Simulation summary

[HSE06] trigonal AlSiCN [No. 156], +2.4% biaxial strain parallel to (0001): calculated E_g (direct) = 5.120 eV
[GW (G₀W₀@r²SCAN)] tetragonal HgNa2Se2 [No. 139], -1.6% biaxial strain parallel to (001): calculated E_g (direct) = 3.075 eV
[ωB97X] monoclinic PdGeS3 [No. 12]: calculated E_g (direct) = 7.294 eV, median of the energy distribution of optical transitions = 11.67 eV
[HSE06] CdZnTe2 [R3m], +4.5% shear strain between [1-100] and [0001]: calculated E_g (direct) = 1.599 eV
[HSE06@PBE] monoclinic Hf3Si3N8 [No. 5]: calculated E_g (direct) = 3.077 eV
[r²SCANh] CdZn3O4 [P-43m]: calculated E_g (direct) = 1.581 eV [lab value: CdZn3O4 (alloy, P63mc): band gap = 2.46 eV (film, near-band-edge luminescence)]
[HISS+SOC] In2BAs2Sb [Imm2]: calculated E_g (direct) = 0.961 eV
[PBEsol+D3(BJ)-ATM+SOC] monoclinic CsHTe [No. 11], P = 2 GPa: calculated E_g (direct) = 0.837 eV
[DD-RSH-CAM] tetragonal AlAgSiO4 [No. 82]: calculated E_g (direct) = 7.297 eV
[HSE12s] Pt4S3Se5 [P3m1], +3% biaxial strain in the (0001) plane, other dimensions held: calculated E_g (direct) = 0.923 eV
[HSE06] trigonal PbAlO3 [No. 162]: calculated E_g (direct) = 1.438 eV
[MGGAC] monoclinic Zn2CaCs2S4 [No. 12]: calculated E_g (direct) = 3.684 eV
[r2SCAN] CdSiO3 [P21/c], +1% uniaxial strain along [010]: calculated E_g (direct) = 3.365 eV [lab value: unstrained CdSiO3 (P21/c): band gap = 5.1 eV (powder, 10 K, synchrotron UV-VUV luminescence excitation edge)]
[r²SCANh] rhombohedral Al7PBi2Sb4 [No. 160]: calculated E_g (direct) = 0.585 eV
[SCAN] monoclinic BiSbSe3 [No. 12]: calculated E_g (direct) = 0.773 eV
[vdW-DF] SnGeO3 [R-3], sheet, 2 layers: calculated E_g (direct) = 3.173 eV